Simulation summary

According to r2SCAN+rVV10, SnP2O6F2 in #147 (at T = 300 K) has a phonon frequency below which 50% of the heat is carried for a grain size of 100 nm of 68 1/cm and a phonon frequency below which 90% of the heat is carried for a grain size of 100 nm of 180 1/cm. At the GW (G₀W₀@r2SCAN) level, Be2Ge2As3P in C2 shows a calculated min. direct gap of 1.89 eV, a quasiparticle residue at the top of the valence band of 0.78, a spectral weight of the quasiparticle peak at the CBM of 0.80, a calculated fundamental gap including spin–orbit effects of 1.45 eV and a calculated SOC-corrected minimum direct gap of 1.83 eV. At the LAK level, filled skutterudite Ru4LaSb12 shows a polycrystalline shear modulus G of 51.4 GPa, an isotropic Young's modulus of 129 GPa, a ν_iso of 0.257, an elastic constant C11 of 182 GPa, an elastic constant C12 of 42.5 GPa and an elastic constant C13 of 42.5 GPa. In experiments on it, the C11 is 167.6 GPa (single crystal, 77 K, ultrasound). According to r²SCAN, GdAlNb2O6 in C2 has a shear modulus of 101 GPa and a modulus of elasticity of 252 GPa. At the PET-OMAD-S (machine-learned potential) level, MoNb4Si3C8 in #156 (-1.6% (0001) biaxial strain) shows an elastic strain energy of 6.414 meV atom⁻¹ and a mean in-plane stress σ_∥ (positive = tensile) of -5.321 GPa. At the r²SCAN level, Ba2SrTaO6 in C2/m shows a mean net atomic charge of Ba from Bader analysis of 1.59 e, a mean net atomic charge of Sr from Bader analysis of 1.59 e, a mean net atomic charge of Ta from Bader analysis of 3.00 e and a mean net atomic charge of O from Bader analysis of -1.30 e. At the r2SCAN with HSE06 band edges level, N incorporated on the O sublattice in orthorhombic TiCaO3 in #62 (Wyckoff 8d, x = 0.21, y = 0.54, z = 0.71, optimal growth conditions for forming this defect) (remark: further charges may be stable; By its imaginary polar vibration the perfect crystal would distort at 0 K, and these numbers are for the undistorted form) shows a formation energy for E_F in the middle of the band gap of 2.10 eV. According to r²SCAN, the Ga2SrSi4(021) surface in #36 has a surface energy σ of 1.12 J/m^2.